First-principles data

## trigonal BaSi2 (P-3m1), uniaxial [0001] strain of -2.4%
WC results
volume: 24.3 Å³/atom
lab value: unstrained BaSi2 (P-3m1): volume 25.20 Å³/atom (diffraction)

## Ba3MnN3 (P63/m)
DFT-r2SCAN results
volume: 22.8 Å³/atom

## Mg3ZrNi8 (R3m)
DFT-r2SCAN results
volume: 13.0 Å³/atom

## Sr2Au5Al5 (Amm2)
DFT-r2SCAN results
volume: 20.6 Å³/atom

## NiAl3 (Pmmm)
DFT (LDA) results
volume: 13.5 Å³/atom

## Al4P2AsSb (I-42m)
GFN1-xTB (tight binding) results
volume: 22.2 Å³/atom

## PbCuPuS3 (P21/m)
DFT-r2SCAN results
volume: 22.8 Å³/atom

## chalcopyrite CuBSe2 (I-42d), at 3 GPa
PET-OMAD-S (machine-learned potential) results
volume: 16.1 Å³/atom

## Ir2PtInSn2 (Amm2)
DFT-r2SCAN results
volume: 20.0 Å³/atom

## Mg2SnO4 (I-42d)
DFT-r2SCAN results
volume: 13.2 Å³/atom

## Pb4CdS3Se2 (I4mm)
DFT-PBEsol results
volume: 25.7 Å³/atom

## La6InAgZn4 (I4/mmm)
MACE-MPA-0 (machine-learned potential) results
volume: 27.7 Å³/atom